Simulation summary

r²SCAN gives ScVB<sub>4</sub> (Cmmm) a D<sub>calc</sub> of 4.20 g/cm^3, a formation energy with respect to competing phases of 82 meV per atom, an E<sub>coh</sub> per atom of 6.38 eV per atom and a Fermi-level density of states of 0.13 per eV per atom. r²SCAN gives rock-salt ZrC a mean atomic volume of 13.1 A^3/atom. Experimentally, it has a volume of 12.98 Å³/atom (298 K, diffraction). GGA-PBEsol predicts that Ga<sub>2</sub>InAs<sub>2</sub>Sb (I-4m2) has a modulus of rigidity (Hill average) of 31.99 GPa, a VRH-averaged elastic modulus E of 80.97 GPa, a c<sub>11</sub> of 105.2 GPa, a c<sub>12</sub> of 23.80 GPa, a c<sub>13</sub> of 42.85 GPa and a c<sub>33</sub> of 88.36 GPa. r2SCAN+rVV10 gives SrMnSn (P4/nmm) a mean atomic volume of 27.6 A^3/atom. In the lab, it shows a volume of 27.89 Å³/atom (diffraction). r²SCAN gives TaO<sub>2</sub>F (Cc) (remark: without LO-TO splitting) a highest Γ-point phonon frequency of 1041 cm^-1. GGA-PBE predicts that LiCu2P2 (I4/mmm) (wavelength: 633, thickness: 10) has a power reflection coefficient at 633 nm of 32 %, a plasmonic quality factor −ε<sub>1</sub>/ε<sub>2</sub> at 633 nm of 0.00, a color coordinate L* of 69, an a* of -7, a yellowness (b*) of -2 and a chroma C* of 8. r2SCAN+U gives Sr<sub>4</sub>FeO<sub>5</sub> (Immm) a max. atomic moment of 3.31 μ_B, a saturation magnetization of 0.00 T and a magnetic energy difference ΔE = E<sub>other</sub> − E<sub>FM</sub> (lowest-energy other order) of -85 meV per magnetic atom. r2SCAN+rVV10 predicts that Rb4BeP2 (R-3m) has a mean atomic volume of 35.4 A^3/atom. r2SCAN+rVV10 predicts that Cd<sub>4</sub>I<sub>5</sub>Cl (P3m1) has a heat of formation of -0.71 eV per atom. r2SCAN+rVV10 predicts that BaUO3 (Pnma) has a max. atomic moment of 1.64 μ_B and a saturation magnetization of 0.27 T. r²SCAN predicts that YbZrO3 (R-3) has an elastic shear modulus of 60 GPa and an E-modulus of 158 GPa. GGA-PBE predicts that rhombohedral Sb (R-3m) (+2% biaxial strain in the (0001) plane, other dimensions held) has a frequency of the lowest Γ-point optical mode (negative values denote imaginary frequencies) of 97.17 cm^-1.